Computed values

When PbSnO3 (Cmcm, #63) is calculated with HISS (remark: without LO-TO splitting), the highest Γ-point phonon frequency is 678 cm^-1.
When ZnAlPS (R3m, #160) is calculated with PET-MAD-S 1.6+D3(BJ) (machine-learned potential) (remark: without LO-TO splitting), the highest Γ-point phonon frequency is 462 cm^-1.
We ran hybrid DFT (HSE06) on Al2SiTe (I-42d, #122) (+2.25% shear strain between [001] and [100]) (remark: without LO-TO splitting) and found that its highest Γ-point phonon frequency is 475 cm^-1.
We ran DFT-PBEsol on Pb3S2Se (I4/mmm, #139) (at 1 GPa) (remark: without LO-TO splitting) and found that its highest Γ-point phonon frequency is 190 cm^-1.
When Ca2GeO4 (Fddd, #70) is calculated with PET-OMat-S (machine-learned potential) (remark: without LO-TO splitting), the highest Γ-point phonon frequency is 713 cm^-1.
When Ir2ZnGe (Fm-3m) is calculated with MACE-MPA-0 (machine-learned potential) (remark: without LO-TO splitting), the highest Γ-point phonon frequency is 202 cm^-1.
We ran DFT (r2SCAN) on Ta2VB4 (Immm, #71) (remark: without LO-TO splitting) and found that its highest Γ-point phonon frequency is 930 cm^-1.
When NaSbTe2 (R3m, #160) is calculated with DFT-PBEsol (remark: without LO-TO splitting), the highest Γ-point phonon frequency is 168 cm^-1.
When CaLi2Zn2 (I4/mmm, #139) (on the lattice of CaCu2Zn2) is calculated with DFT (r2SCAN) (remark: without LO-TO splitting), the highest Γ-point phonon frequency is 444 cm^-1.
We ran DFT (r2SCAN) on K3O(NO2) (I4cm, #108) (remark: without LO-TO splitting) and found that its highest Γ-point phonon frequency is 1255 cm^-1.
We ran DFT-PBEsol on wurtzite ZnTe (+1.12% shear strain between [0001] and [1-100]) (remark: without LO-TO splitting) and found that its highest Γ-point phonon frequency is 184 cm^-1. As measured, unstrained ZnTe (zinc blende, F-43m) has a highest zone-centre phonon of 177 cm⁻¹ (single crystal, 300 K, off-resonance Raman).
When Ta3Sb2 (R-3m, #166) is calculated with MACE-MPA-0 (machine-learned potential) (remark: without LO-TO splitting), the highest Γ-point phonon frequency is 168 cm^-1.
When In3GaAs4 (Pmm2, #25) is calculated with DFT (r2SCAN) (remark: without LO-TO splitting), the highest Γ-point phonon frequency is 245 cm^-1.
When SnHg2MgTe4 (I-4, #82) is calculated with DFT-PBEsol (remark: without LO-TO splitting), the highest Γ-point phonon frequency is 226 cm^-1.
When Sr2SiO4 (Fddd, #70) is calculated with DFT-PBEsol (remark: without LO-TO splitting), the highest Γ-point phonon frequency is 881 cm^-1.
When Ti3Mn2Pd (P4/mmm, #123) (on the lattice of Hf3Mn2Pd) is calculated with SevenNet-0 (machine-learned potential) (remark: without LO-TO splitting), the highest Γ-point phonon frequency is 198 cm^-1.